formula, space group, case, functional, remark, result, measured
PbNi(SeO4)2, #148, -, r2SCAN+U, -, mean spins with what they induce (Ni) 2 μB, -
Rb2Si2S5, #15, 300 K, r2SCAN+rVV10, -, median free path (heat carriers) 15 nm; median speed (heat carriers) 1.6 km/s; median lifetime (heat carriers) 8.6 ps, -
Hf3SiO8, #121, -, DFT (r2SCAN), -, energy above hull 58 meV/atom; cohesive energy 7.44 eV/atom; density 9.07 g/cm³; formation energy with spin-orbit coupling -3.565 eV/atom, -
Sc2Cu2Al, #71, -, DFT (r2SCAN), -, bulk modulus 98 GPa, -
a-As6Sb8Te86 (at.%), -, -, r2SCAN+rVV10, a learned potential made the glass, harmonic heat capacity (500 K) 0.200 J/(g K); harmonic heat capacity (600 K) 0.200 J/(g K), -
Ba2Pd2Au, C2/m, -, DFT (r2SCAN), -, reflectance (450 nm) 41 %; reflectance (550 nm) 39 %; reflectance (633 nm) 41 %; reflectance (650 nm) 42 %, -
AgFe(CO3)2, #148, -, r2SCAN+U, -, rms displacement along one axis at 0 K (Ag) 0.045 Å; rms displacement along one axis at 0 K (Fe) 0.041 Å; rms displacement along one axis at 0 K (C) 0.051 Å; rms displacement along one axis at 0 K (O) 0.060 Å, -
SrGaAlTeSe3, #39, -, hybrid DFT (HSE06), -, calculated smallest direct gap 2.627 eV, -
In4Ga2Sb3As3, #115, -, DFT (PBEsol), -, shear modulus (Hill average) 25.05 GPa; Young's modulus (Hill average) 64.60 GPa; elastic constant C11 87.49 GPa; elastic constant C12 25.77 GPa; elastic constant C13 39.64 GPa; elastic constant C33 75.66 GPa, -
tetragonal Pb2ZrTiO6 (110) [perovskite (100)] covered by tetragonal BaTe3 (001), -, -, r2SCAN+rVV10, -, work of separation 0.310 J/m²; shortest distance across 3.18 Å; interface dipole -0.668 eV, -
LiLa2Ge4Si2, Cmmm, -, DFT (r2SCAN), -, reflectance (450 nm) 51 %; reflectance (550 nm) 57 %; reflectance (633 nm) 63 %; reflectance (650 nm) 63 %, -
Zr3GeO8, #121, -, DFT (r2SCAN), -, mean static permittivity 22.8; mean polar phonon 73 meV; mean phonon 49 meV, -
Rh2CoSn, #139, -, DFT (r2SCAN), -, reflectance (450 nm) 51 %; reflectance (550 nm) 47 %; reflectance (633 nm) 50 %; reflectance (650 nm) 51 %, -
Sr2Mn2CP2, #12, -, DFT (r2SCAN), -, volume 17.7 Å³/atom, -
La2PtAu2, #12, -, DFT (r2SCAN), -, mean Bader basin volume (La) 22.2 Å³; mean Bader basin volume (Pt) 25.4 Å³; mean Bader basin volume (Au) 28.4 Å³, -
BiInTeS2, #11, Te vacancy, hybrid DFT (HSE06), further charges may be stable, transition level above valence band (+2/0) 1.02 eV; transition level below conduction band (+2/0) 0.59 eV, -
Li2CdGeS4, #31, -, DFT (r2SCAN), -, energy of formation -1.00 eV/atom, -
indium vanadate, #88, -, DFT (r2SCAN), without LO-TO splitting, top optical phonon 833 cm-1, InVO4 (Cmcm): highest zone-centre phonon = 918 cm⁻¹ (Raman)
Cs2PdCl6, Fm-3m, -, r2SCAN+rVV10, -, volume 28.8 Å³/atom, -
CaAg2NpCl8, #10, -, r2SCAN+rVV10, -, net moment 0.00 μB/atom, -
K2TeS2, #36, lattice fixed to that of Rb2TeS2, PET-OMat-S (machine-learned potential), -, lowest optical phonon at the zone centre (negative if imaginary) 10.96 cm⁻¹, -
CoPtSe4, #12, -, r2SCAN+rVV10, -, interband ε2 (0.5 eV) 15; interband ε2 (0.75 eV) 23; interband ε2 (1 eV) 22; interband ε2 (1.25 eV) 22; interband ε2 (1.5 eV) 21; interband ε2 (2 eV) 18, -
Ta2O3(TeO3)2, #14, "Ti on the Ta site, 4e site (0.37, 0.0, 0.6)", r2SCAN with HSE06 band edges, -, transition level above valence band (0/-1) 1.05 eV; transition level below conduction band (0/-1) 3.63 eV; transition level above valence band (-1/-2) 4.46 eV; transition level below conduction band (-1/-2) 0.22 eV, -
sulvanite-type copper vanadium telluride, -, "neutral vanadium vacancy, V-rich growth conditions", r2SCAN+rVV10, -, unrelaxed formation energy 3.64 eV; change of net moment 1.1 μB, -
calcium lanthanum sulfide, #122, 600 K, DFT (r2SCAN), -, frequency below which heat is carried (50%) 43 cm-1; frequency below which heat is carried (90%) 133 cm-1, -
AgBiMo2O8, #119, n-type carriers, HSE06+SOC, -, Seebeck coefficient at 600 K (doping 1e+18 per cm³) -709 μV/K; Seebeck coefficient at 600 K (doping 1e+19 per cm³) -511 μV/K; Seebeck coefficient at 600 K (doping 1e+20 per cm³) -315 μV/K; Seebeck coefficient at 600 K (doping 1e+21 per cm³) -134 μV/K, -
R-3c Ti2O3(01-12) on F-43m GaP(110), -, -, r2SCAN+rVV10, -, shortest distance across 2.15 Å; interface dipole -2.00 eV, -
R-3m RbSmSe2(10-14) on Cmce Ba5Sb4(001), -, -, r2SCAN+rVV10 with HSE06 band edges, 4f levels left out, valence offset (film less substrate) -1.89 eV; conduction offset (film less substrate) -0.09 eV, -
RbB3O5, C2/c, -, DFT (r2SCAN), -, mean Bader charge (Rb) 0.89 e; mean Bader charge (B) 2.44 e; mean Bader charge (O) -1.64 e, -
Zn4Pb2Se4TeS, #8, -, PET-MAD-S 1.6 (machine-learned potential), -, volume 28.0 Å³/atom, -
Ca2PtCu3Ge4, #115, -, DFT (r2SCAN), -, permittivity at 633 nm (ε1) -11; permittivity at 633 nm (ε2) 10, -
titanium arsenide, #194, -, DFT (r2SCAN), -, absorption of a small sphere in water (400 to 700 nm) 14 μm²/μm³; absorption of a small sphere in water (700 to 1350 nm) 5.5 μm²/μm³, -